Calculations on cubic Ca1 Cs2 F6 Mg1 in Fm-3m with r²SCAN yield a formation enthalpy of -3.62 eV per atom. Calculations on tetragonal Al4 F17 Rb5 in P4/mmm with r²SCAN yield a formation enthalpy of -3.58 eV per atom. Calculations on cubic Au1 Rb2 in Fm-3m with r²SCAN yield a volume per atom of 47.5 Å³/atom. Calculations on orthorhombic Au1 K2 Sb1 in Cmcm with HSE06 with spin-orbit coupling yield a minimum direct gap minus fundamental gap from HSE06 with spin-orbit coupling of 0.12 eV and a spin–orbit lowering of the HSE06 gap E$_g$ of 0.08 eV. Calculations on NaZn3 in Pm-3m with GGA-PBEsol yield a mass per unit volume of 5.364 g/cm^3, a mean nearest-neighbour distance of 2.884 Å, a unit cell dimension a of 4.078 Å and a mean Zn-site bond distance (CN = 12) of 2.884 Å. Calculations on trigonal Ba1 Be2 O8 V2 in P-3 with HSE yield a theoretical direct band gap of 5.20 eV. Calculations on cubic ordered Mg$_2$Sn$_{0.25}$Si$_{0.75}$ in Pm-3m with r²SCAN (remark: doubtful: it includes the strain energy of another functional's geometry) yield a ΔE$_{mix}$ vs. Fm-3m Mg$_2$Si and Fm-3m Mg$_2$Sn of 16.92 meV/atom. Calculations on tetragonal Hf1 O6 Sr2 Ti1 in I4/m with LDA yield an ε(0) of 49.8. Experiment gives SrHf0.5Ti0.5O3 (alloy) a static permittivity of 62.8 (epitaxial film, grown at 750 °C). Calculations on trigonal Ac2 O2 Se1 in P-3m1 with GGA-PBE yield a total magnetic moment per atom of 0.00 μ_B/atom. Calculations on hexagonal C1 Si1 in P-6m2 (-1% equibiaxial strain in (0001)) with GFN1-xTB (tight binding) (remark: doubtful: it relaxed to a cell whose proportions differ from the given one's by over 8%) yield a frequency of the lowest Γ-point optical mode (negative values denote imaginary frequencies) of 16.13 cm⁻¹. Calculations on B2 MgAg in Pm-3m (+3% equibiaxial strain in (001)) with LDA (remark: doubtful: the k-mesh, or the interpolation on it, may be too coarse) yield a frequency of the lowest Γ-point optical mode (negative values denote imaginary frequencies) of 206.2 cm⁻¹. Calculations on TiVAs2 in P-3m1 with r²SCAN yield a formation enthalpy of -0.85 eV per atom. With PET-MAD-S 1.6 (machine-learned potential), we obtain for tetragonal As2 Cd1 in I4$_1$22 (at a pressure of 1 GPa) a volume per atom of 25.0 Å³/atom. With r²SCAN+rVV10, we obtain for monoclinic I5 Li3 Pb1 in Cm a mass per unit volume of 4.88 g/cm^3, an energy above the convex hull of competing phases of 33 meV/atom and a cohesive energy per atom of 2.81 eV per atom. With r²SCAN, we obtain for tetragonal Sc3 Tc1 in P4/mmm a total magnetic moment per atom of 0.00 μ_B/atom. Calculations on orthorhombic Co1 Na2 O3 in Cmc2$_1$ with r²SCAN yield a mass per unit volume of 3.03 g/cm^3, an energy above the convex hull of competing phases of 18 meV/atom and a cohesive energy per atom of 4.02 eV per atom. With GGA-PBEsol, we obtain for monoclinic Cl3 Cs1 Sr1 in Cm (uniaxial strain ε = -0.75% along [100]) a strain energy of 0.126 meV/atom and an axial stress under uniaxial loading (tensile positive) of -0.130 GPa. Calculations on fluorite-type AuGa$_2$ with PET-OMAD-S (machine-learned potential) (remark: without LO-TO splitting) yield a highest-frequency Γ mode without LO–TO splitting of 146 cm⁻¹. With r²SCAN+D4, we obtain for rhombohedral Cl3 Zr1 in R-3c a volume per atom of 25.2 Å³/atom. In the lab, Cl3 Zr1 (C2/m) shows a volume of 40.84 Å³/atom (diffraction). Calculations on orthorhombic In1 Ni2 Y1 in Pmma with r²SCAN yield a mass per unit volume of 7.56 g/cm^3, a cohesive energy per atom of 4.42 eV per atom and a N(E$_F$) of 0.69 per eV per atom. Calculations on tetragonal Cl4 Fe1 K1 in I-4 (transition: Curie) with r²SCAN+U fit to orders, Monte Carlo yield a Curie temperature from energy mapping of 2 K. With r²SCAN, we obtain for VH in Cccm a theoretical bandgap of 0.00 eV. With linear response in PBEsol, we obtain for NiAs-type PtBi in P63/mmc an EPC constant λ of 0.49. In experiments on it, the electron–phonon coupling constant is 0.5264 (single crystal, by McMillan's formula, McMillan relation from measured Tc and calorimetric Debye temperature). With vdW-DF-C09, we obtain for a neutral O vacancy (site 5 of 6) in Ba2SrTi3O9 in P4mm (30-atom cell, from the pure elements) (remark: doubtful: it includes the strain energy of another functional's geometry) an E$_f$ of 6.25 eV. With r²SCAN, we obtain for tetragonal S7 Si2 Zn3 in P4$_2$/mnm a mass per unit volume of 3.09 g/cm^3, an energy above the convex hull of competing phases of 8 meV/atom and a cohesive energy per atom of 3.73 eV per atom. Calculations on beta-Ta in P42/mnm with GGA-PBEsol yield a theoretical bandgap of 0.00 eV. Experiment gives Ta (phase not stated) a band gap of 0 eV (a metal, no gap). Calculations on trigonal Cu3 O2 Tl1 in P-3m1 with r²SCAN yield a m$_h$* along the heaviest direction of 4.195 mₑ and a splitting between the top two valence bands at the VBM of 0.00 eV. With WC, we obtain for a (001) slab of Mg1 O1 (17.0 Å thick) a theoretical bandgap of 3.66 eV. When bulk Mg1 O1 (Fm-3m) is measured, the band gap is 7.77 eV (reflectance). Calculations on hexagonal Co1 Nb1 P1 in P6$_3$/mmc with r²SCAN yield a total magnetic moment per atom of 0.00 μ_B/atom. Calculations on rhombohedral Br6 Cs2 Ge1 Sn1 in R3m with r²SCAN+rVV10 yield a mass per unit volume of 4.29 g/cm^3 and a cohesive energy per atom of 3.09 eV per atom. Calculations on monoclinic Cs1 Li1 Mo1 O4 in Cm with G0W0@r²SCAN (with r²SCAN's spin-orbit coupling added) yield a theoretical smallest direct gap from G0W0 with spin-orbit coupling of 7.46 eV and a theoretical G₀W₀+SOC gap difference E$_g$(direct) − E$_g$(fundamental) of 0.01 eV. With r²SCAN, we obtain for tetragonal Si2 Ta3 in P4/mbm a theoretical bandgap of 0.00 eV.